Calculated properties

r2SCAN+SOC gives electrons in PrCuPb (P63/mmc) (remark: The undoped crystal's own electrons and holes change the coefficient by 10 μV/K or more up to 10²¹ per cm³ at 300 K, up to 10²¹ at 600 K and up to 10²¹ at 900 K, and the second set's often at heavier doping and lower temperature too. Those values hang on the overlap, and on giving electrons and holes the same relaxation time. r2SCAN can close a real gap. In the DFT code and without spin-orbit coupling, HSE06 gives these bands no gap) a Seebeck coefficient at 600 K and a carrier concentration of 1e+18 cm⁻³ of -16 μV/K, a Seebeck coefficient at 600 K and a carrier concentration of 1e+19 cm⁻³ of -16 μV/K, a Seebeck coefficient at 600 K and a carrier concentration of 1e+20 cm⁻³ of -16 μV/K and a Seebeck coefficient at 600 K and a carrier concentration of 1e+21 cm⁻³ of -20 μV/K.

DFT-r2SCAN predicts that ordered LaRh2As1.5P0.5 (No. 115) has a theoretical band gap of 0.00 eV.

Experiment gives unstrained AgAlSe2 (I-42d) a band gap of 2.55 eV. DFT-HSE06 gives AgAlSe2 (I-42d) (on the lattice of AgAlS2) a theoretical band gap of 2.85 eV.

r2SCAN with the coupling to phonons gives Mo3C2 (C2/m) a linear specific heat coefficient at the r2SCAN level of 15.96 mJ/(mol K²).

DFT-r2SCAN gives RhPd2Pt2 intermetallic (No. 12) a Curie temperature (Tc) of 464 K, a MFA critical temperature T_c of 613 K, a Weiss temperature of 553 K and a magnon bandwidth W of 889 meV.

DFT-HSE06 predicts that the (010) surface of Y2ScAlO6 (yttrium scandium aluminum oxide) (No. 14) (thickness t = 8.3 Å) has an average nearest-neighbour interatomic distance of 1.968 Å, a slab thickness d between the centres of the outermost atoms of 7.315 Å and a minimum atomic pair distance r_min of 1.808 Å.

Boltzmann equation in PET-MAD, on a structure that the potential relaxed and DFT didn't predicts that KSr10GeSb9 (Iba2) (temperature: 300) has a relative weight of the Wigner coherence term in κ_lat at 300 K (BTE with an ML interatomic potential) of 47.38 %, a four-phonon scattering rate normalized to the total rate for heat-carrying phonons at 300 K (BTE with MLP force constants) of 9.7 %, a cutoff MFP giving half of the total lattice thermal conductivity at 300 K by the BTE with a machine-learned force field of 13.2 nm, a κ_lat (a axis, 300 K, MLIP-BTE) of 0.42 W/(m·K), a MLIP-based phonon thermal conductivity in the b direction at 300 K from Boltzmann transport theory of 0.40 W/(m·K) and a c-axis lattice thermal conductivity at 300 K from the Boltzmann transport equation with a machine-learned potential of 0.41 W/(m·K).

DFT-HSE06 gives the (001) surface of Hf3TiO8 (I-42m) (ending in 2 O over 2 Hf, from the bulk band edges) an E_vac − E_VBM of 8.85 eV.